Task: estimate the r2SCAN result for a statistically disordered mixed crystal of Sr4Ir0.5Rh0.5O6 [R-3c].
Answer: mixing energy -6.4 meV/atom, interaction parameter -0.282 eV per shared site, net spin moment 0.09 μB/atom, density 6.07 g/cm³ and volume above Vegard's law 0.1 %

Q: What does r2SCAN with spin–orbit coupling give for p-type carriers in SnCaBa2S4 [P2/m]?
A: The Seebeck coefficient at 600 K (doping 1e+18 per cm³) is 665 μV/K, the Seebeck coefficient at 600 K (doping 1e+19 per cm³) is 469 μV/K, the Seebeck coefficient at 600 K (doping 1e+20 per cm³) is 284 μV/K and the Seebeck coefficient at 600 K (doping 1e+21 per cm³) is 130 μV/K.

Q: What does r2SCAN+D3(BJ) give for YLiOSe [R3m]?
A: The lowest optical phonon at the zone centre (negative if imaginary) is 125.2 cm⁻¹, the mean electronic relative permittivity is 5.011, the long-wavelength refractive index (mean over directions) is 2.239 and the birefringence (extraordinary less ordinary index) is -0.137.

Q: What does r2SCAN+U give for zircon-type praseodymium chromate(V) (remark: has imaginary modes)?
A: The most imaginary phonon frequency is -93 cm-1, the highest phonon frequency is 952 cm-1 and the highest longitudinal phonon frequency at gamma is 942 cm-1.

Q: What does r2SCAN+rVV10 with HSE06 band edges give for a V(Se) center in Bi2Se3 (bismuth(III) selenide) [C2/m] (Wyckoff site 4i, x = 0.43, y = 0, z = 0.14) (remark: further charges may be stable)?
A: The transition level above valence band (+2/0) is 0.75 eV and the transition level below conduction band (+2/0) is 0.09 eV.

Task: estimate the r2SCAN result for Pd2AgBi [P4/mmm].
Answer: mean Bader charge (Pd) -0.28 e, mean Bader charge (Ag) 0.06 e and mean Bader charge (Bi) 0.51 e

Task: estimate the r2SCAN result for Al3PdRh2Zr3 [P-62m] (remark: metallic, and in good metals electrons carry most of the heat).
Answer: bulk over shear modulus 2.65, longitudinal sound speed 5.73 km/s, transverse sound speed 2.87 km/s, mean sound speed 3.22 km/s, Debye temperature 370 K and minimum lattice thermal conductivity 0.95 W/(m K)

In experiments on Ni3TeO6 (R3), the formation enthalpy is -1265 kJ/mol (powder, 298 K, transpiration vapour pressure).
Q: What does r2SCAN+U give for Ni3TeO6 (nickel orthotellurate) [R-3]?
A: The energy of formation is -1.2 eV/atom.

Task: estimate the r2SCAN+rVV10 result for Rb2AgBrCl6 [I4/mmm].
Answer: electron density of states mass 1.9 m_e, effective density of conduction states at 300 K 6.8e+19 per cm³, distance to the next conduction band 0.00 eV, hole mass 0.16 m_e, hole density of states mass 0.29 m_e and effective density of valence states at 300 K 3.9e+18 per cm³

Q: What does r2SCAN give for Ga4AsP3 [P-43m]?
A: The field gradient Vzz (Ga) is 0.38 ×10²¹ V/m², the field gradient's asymmetry (Ga) is 0.00, the quadrupole coupling size (Ga) is 1.56 MHz, the highest NQR line (Ga) is 0.782 MHz, the field gradient Vzz (As) is 0.00 ×10²¹ V/m² and the field gradient Vzz (P) is 0.55 ×10²¹ V/m².

Task: estimate the r2SCAN+U+rVV10 result for the (10-10) surface of CdI2-type cobalt bromide (outermost layer Br, subsurface Co).
Answer: outer atoms move out from slab middle (Br) 0.21 Å

Q: What does vdW-DF2 give for Au2Nb3 [I4/mmm] (-1.5% [001] uniaxial strain)?
A: The density of states within about 0.2 eV of the Fermi level is 0.687 states/eV per atom.